{"compound": "orthorhombic Ir3Ga", "space_group": "Cmmm", "method": "HSE12", "theoretical bandgap energy [eV]": 0.00}
{"compound": "orthorhombic Ba2PtO3", "space_group": "Immm", "method": "an optimally tuned hybrid with spin-orbit coupling", "theoretical bandgap energy [eV]": 1.96}
{"compound": "C10H12O8", "space_group": "P-1", "system": "at 3 GPa", "method": "rVV10", "atomic volume [Å³/atom]": 8.3, "measured": "C10H12O8 (P-1) at ambient pressure: volume = 9.75 Å³/atom (110 K, diffraction)"}
{"compound": "tetragonal NaCaHgF6", "space_group": "P42nm", "method": "r2SCAN", "avg. Bader vol. (Na) [Å^3]": 8.2, "avg. Bader vol. (Ca) [Å^3]": 12.1, "avg. Bader vol. (Hg) [Å^3]": 16.2, "avg. Bader vol. (F) [Å^3]": 16.9}
{"compound": "triclinic TlCu2SnCl8", "space_group": "P-1", "method": "r2SCAN+U+rVV10", "Tl-site V_zz [×10²¹ V/m²]": -10.5, "asymmetry parameter η of the Tl EFG tensor": 0.19, "Cu-site V_zz [×10²¹ V/m²]": -7.00, "asymmetry parameter η of the Cu EFG tensor": 0.43, "magnitude of the Cu quadrupole coupling constant [MHz]": 37.2, "highest ν_NQR(Cu) [MHz]": 19.2}
{"compound": "Ba3Sr4O7", "space_group": "Immm", "system": "La on Sr's site, site 4i at 0 0 0.43, in the growth that favours it most", "method": "r2SCAN with HSE06 band edges", "E_f(q = +1, E_F = E_VBM) [eV]": -3.36, "E_f(q = 0, E_F = E_VBM) [eV]": 0.49}
{"compound": "tetragonal Li6TeS2", "space_group": "I4/mmm", "method": "r2SCAN shifted to the HSE06 gap", "static refractive index n(0)": 2.04, "electronic part of the relative permittivity (ε_el)": 4.16, "optical constant n at 589 nm": 2.11, "optical anisotropy Δn in the long-wavelength limit": 0.023, "Δn at 589 nm": 0.028, "Abbe number": 21}
{"compound": "cubic PbSe(111) deposited on rhombohedral Bi2Se3(0001)", "method": "r2SCAN+rVV10", "W_sep [J/m2]": 0.341, "shortest nearest-neighbour distance across the interface [Å]": 3.39}
{"compound": "F-43m InSb(110) on P-4m2 InGaSb2(100) [zincblende (110)]", "method": "r2SCAN+rVV10 with dielectric-dependent hybrid r2SCAN band edges", "remark": "not checked against measurements", "valence band offset E_v(film) − E_v(substrate) [eV]": -0.06, "conduction band offset E_c(film) − E_c(substrate) [eV]": -0.05}
{"compound": "monoclinic C12H16Cl4CuN2", "space_group": "C2/c", "method": "r2SCAN+rVV10", "density of states effective mass for electrons [m_0]": 21, "effective density of states at the conduction band edge at room temperature [per cm³]": 2.4e+21, "spacing of the two lowest conduction bands in the spin channel of the CBM [eV]": 1.82, "m_dh* [m_0]": 18, "valence band effective density of states N_v at room temperature [per cm³]": 1.9e+21, "energy separation to the next valence band of the same spin [eV]": 0.14}
{"compound": "tetragonal YPuO2Te", "space_group": "I4mm", "method": "r2SCAN", "occupation n_4d per Y atom": 1.4, "VBM-referenced center of mass of the occupied Y 4d partial DOS [eV]": -4.79, "occupation n_6d per Pu atom": 1.6, "VBM-referenced center of mass of the occupied Pu 6d partial DOS [eV]": -4.94, "occupation n_5f per Pu atom": 5.3, "VBM-referenced center of mass of the occupied Pu 5f partial DOS [eV]": -1.03}
{"compound": "Cu2Te2O5Br2", "space_group": "P-4", "method": "r2SCAN", "K/μ": 1.73, "P-wave velocity V_P [km s⁻¹]": 3.32, "transverse elastic wave velocity v_t [km s⁻¹]": 1.90, "Debye sound velocity v_D [km s⁻¹]": 2.11, "Debye temp. [K]": 239, "minimum lattice thermal conductivity κ_min [W/mK]": 0.57}
{"compound": "beta-tungsten diphosphide", "system": "+2% biaxial strain in the (100) plane", "method": "MACE-MPA-0 (machine-learned potential)", "frequency of the lowest Γ-point optical mode (negative values denote imaginary frequencies) [cm⁻¹]": 86.71}
{"compound": "monoclinic Fe2In2S5", "space_group": "P2/c", "method": "HSE06", "theoretical bandgap energy [eV]": 1.66}
{"compound": "orthorhombic ordered Hf0.5Zr0.125Ti0.375", "space_group": "Pmm2", "method": "r2SCAN", "ρλ along the worst axis [×10⁻¹⁶ Ω m²]": 21.5, "spin polarization of the current [%]": -17}
{"compound": "cubic RhInSb", "space_group": "F-43m", "method": "r2SCAN", "occupation n_4d per Rh atom": 8.5, "barycentre of the filled part of the Rh 4d band referenced to the Fermi energy [eV]": -2.43, "occupation n_5s per In atom": 1.2, "barycentre of the filled part of the In 5s band referenced to the Fermi energy [eV]": -5.85, "occupation n_5p per In atom": 1.9, "occupation n_5s per Sb atom": 1.5}
{"compound": "monoclinic zirconia", "space_group": "P21/c", "system": "substitutional strontium impurity at the zirconium site neighboring a substitutional niobium impurity at the zirconium site", "method": "HSE06", "remark": "shallow levels aren't counted", "most negative thermodynamically stable charge state [e]": -3}
{"compound": "Ba3Cu4Si2", "space_group": "C2/m", "method": "r2SCAN", "absorption cross section per unit volume of a small sphere in water from 400 to 700 nm [μm²/μm³]": 24, "absorption cross section per unit volume of a small sphere in water from 700 to 1350 nm [μm²/μm³]": 6.0}
{"compound": "PbCdF6", "space_group": "R-3", "method": "r2SCAN", "energy above the convex hull [meV atom⁻¹]": 0.0, "atomisation energy per atom [eV/atom]": 3.39, "theoretical density [g/cm³]": 5.76, "ΔH_f (incl. SOC) [eV/atom]": -2.205}
{"compound": "LaAu5Ga3", "space_group": "Cmcm", "method": "r2SCAN", "atomic volume [Å³/atom]": 20.2}
{"compound": "RbKSbF5", "space_group": "Cmcm", "method": "HSE06", "theoretical bandgap energy [eV]": 5.90}
{"compound": "monoclinic LiMn2(PO4)(P2O7)", "space_group": "C2", "method": "r2SCAN", "shear elastic modulus [GPa]": 38, "tensile modulus [GPa]": 97}
{"compound": "monoclinic BaPdSi4", "space_group": "C2/m", "method": "r2SCAN", "plasma frequency [eV]": 2.64, "RMS Fermi velocity [×10⁵ m/s]": 6.11, "product of electrical resistivity ρ and carrier mean free path λ [×10⁻¹⁶ Ω m²]": 45.1, "minimum plasma frequency [eV]": 1.61, "Drude plasma energy (maximum over directions) [eV]": 3.12, "resistivity–mean free path product along the best axis [×10⁻¹⁶ Ω m²]": 34.1}
{"compound": "amorphous Si0.2Sb0.28Te0.3Se0.22", "method": "r2SCAN+rVV10", "remark": "a learned potential made the glass; this method failed its lab check; its conductivities tend to be low", "harmonic (Allen-Feldman) thermal conductivity at 600 K [W/mK]": 0.123}
{"compound": "tetragonal HfTiN", "space_group": "P4/nmm", "method": "OFR2", "theoretical bandgap energy [eV]": 0.00}
{"compound": "ErAu3", "space_group": "Pmmn", "method": "r2SCAN", "T_c (μ* = 0.10, no 4f moments) [K]": 0.10, "T_c (μ* = 0.16, no 4f moments) [K]": 0.00}
{"compound": "chalcopyrite zinc germanium arsenide", "space_group": "I-42d", "method": "HSE06", "theoretical bandgap energy [eV]": 1.04, "measured": "band gap = 1.15 eV"}
{"compound": "orthorhombic Hf4PdZn", "space_group": "Cmmm", "method": "GAM", "frequency of the lowest Γ-point optical mode (negative values denote imaginary frequencies) [cm⁻¹]": 98.34}
{"compound": "tetragonal SrPd2GeSb", "space_group": "P4/nmm", "method": "r2SCAN", "atomic volume [Å³/atom]": 21.5}
{"compound": "trigonal BiIn3Te6", "space_group": "P-31c", "method": "r2SCAN+rVV10", "theoretical density [g/cm³]": 4.87, "atomisation energy per atom [eV/atom]": 2.88}
{"compound": "MgZnSe2", "space_group": "Pmc21", "method": "r2SCAN+rVV10 with HSE06 band edges", "Fermi-level limit for hole doping measured upward from the top of the valence band [eV]": 0.03, "n-type Fermi-level limit below the conduction band edge [eV]": -0.05}
{"compound": "tetragonal Sc2IrGe2", "space_group": "P4/mbm", "method": "r2SCAN", "ħω_p (intraband, unscreened) [eV]": 3.30, "minimum Drude plasma frequency over polarization directions [eV]": 2.91, "lowest plasmon energy [eV]": 16.36, "α_s (opaque sample) [%]": 53, "VLT (10 nm film) [%]": 28, "width of the hyperbolic region [eV]": 0.00}